compound	symmetry	method	result	measured
1T-PtTe2	-	vdW-DF-cx	cell volume per atom 24 A^3/atom	volume 24.43 Å³/atom (diffraction)
Ag2TlTeBr8	P2/m	r²SCAN+rVV10	absorptive part of the interband relative permittivity at 3 eV 7.4; absorptive part of the interband relative permittivity at 5 eV 2.4	-